How well do first-principles methods describe tephroite (Mn2SiO4)?

### Volume
| source | value | notes |
|---|---|---|
| vdW-DF-cx | 11.43 Å³/atom | calculated |
| r2SCAN+D4 | 11.39 Å³/atom | calculated |
| HSE | 11.61 Å³/atom | calculated |
| r2SCAN0 | 11.43 Å³/atom | calculated |
| GGA-PBEsol | 11.29 Å³/atom | calculated |
| RPBE | 12.73 Å³/atom | calculated |
| PBE0 | 11.6 Å³/atom | calculated |
| revTPSS | 11.54 Å³/atom | calculated |
| vdW-DF3-opt2 | 11.46 Å³/atom | calculated |
| revPBE | 12.11 Å³/atom | calculated |
| GGA-PBE | 11.78 Å³/atom | calculated |
| HSEsol | 11.28 Å³/atom | calculated |
| r²SCAN | 11.5 Å³/atom | calculated |
| LDA | 10.81 Å³/atom | calculated |
| expt. | 11.62 Å³/atom | diffraction |
| expt. | 11.61 Å³/atom | diffraction |

### Heat capacity at 300 K
| source | value | notes |
|---|---|---|
| r2SCAN+U, quasi-harmonic to first order, at constant pressure, with the electrons' part, if any | 128.8 J/(K mol Mn2SiO4) | calculated |
| expt. | 128.74 J/(mol K) | heat capacity, tephroite, 298 K |
| expt. | 128.7 J/(mol K) | heat capacity, olivine, single crystal, 298 K, adiabatic calorimetry |
| expt. | 31.04 cal/(mol K) | heat capacity, 298 K |

### Bulk modulus
| source | value | notes |
|---|---|---|
| GGA-PBE | 115 GPa | calculated |
| LDA | 136 GPa | calculated |
| PET-OMat, Reuss's bound at 300 K, on a structure that the potential relaxed and DFT didn't | 108 GPa | calculated |
| r2SCAN+U, Reuss's bound at 300 K | 121 GPa | calculated |
| GGA-PBEsol | 125 GPa | calculated |
| BLYP | 107 GPa | calculated |
| PBE0 | 127 GPa | calculated |
| r2SCAN+D4 | 133 GPa | calculated |
| vdW-DF2 | 109 GPa | calculated |
| r2SCAN+U+rVV10 | 133 GPa | calculated |
| r²SCAN | 130 GPa | calculated |
| HSEsol | 135 GPa | calculated |
| HSE | 126 GPa | calculated |
| PBE+U | 113 GPa | calculated |
| expt. | 128 GPa | 298 K, isothermal |
| expt. | 128.8 GPa | olivine, single crystal, 298 K, adiabatic, Hill average of single-crystal constants, resonance |
| expt. | 128.9 GPa | 300 K, adiabatic, isotropic average |
| expt. | 129 GPa | - |